How well do first-principles methods describe η′-Cu6Sn5?

Bulk modulus: expt.: 84.4 GPa (ultrasonic pulse-echo) | calculated: vdW-DF3-opt2 85 GPa; r²SCAN 94 GPa; PBE0 87.5 GPa; r2SCAN+D3 100 GPa; r2SCANh 94.7 GPa; GGA-PBEsol 96.7 GPa; optB86b-vdW 86.3 GPa; DFT-LDA 107 GPa; r2SCAN+rVV10 99 GPa; HSE 84.3 GPa; vdW-DF-cx 91.8 GPa; RPBE 71.8 GPa; GGA-PBE 80.6 GPa; r2SCAN+D4 98.2 GPa
Shear modulus: expt.: 32.68 GPa (293 K, from Young's modulus and Poisson's ratio measured in compression); 35.9 GPa (ultrasonic pulse-echo) | calculated: vdW-DF-cx 41.2 GPa; r2SCAN0 55.6 GPa; HSEsol 48 GPa; DFT-LDA 46.1 GPa; PBE0 51.5 GPa; B3LYP 29 GPa; HSE 42.6 GPa; BLYP 22.9 GPa; vdW-DF3-opt2 36.3 GPa; revPBE+D3 45.9 GPa; vdW-DF2 18.2 GPa; r²SCAN 42.4 GPa; GGA-PBE 35 GPa; GGA-PBEsol 41.8 GPa
Heat capacity at 300 K: expt.: 278.9 J/(mol K) (heat capacity, polycrystal, 295 K, differential scanning calorimetry) | calculated: r2SCAN, quasi-harmonic to first order, at constant pressure, with the electrons' part, if any 277.2 J/(K mol Cu6Sn5); r²SCAN 277.2 J/(K mol Cu6Sn5)
Band gap: expt.: 0 eV (metallic, no gap) | calculated: SG4 0.00 eV; WC 0.00 eV; r²SCAN 0.00 eV; r2SCAN+rVV10 0.00 eV; GGA-PBEsol 0.00 eV; DFT-LDA 0.00 eV; HSE 0.00 eV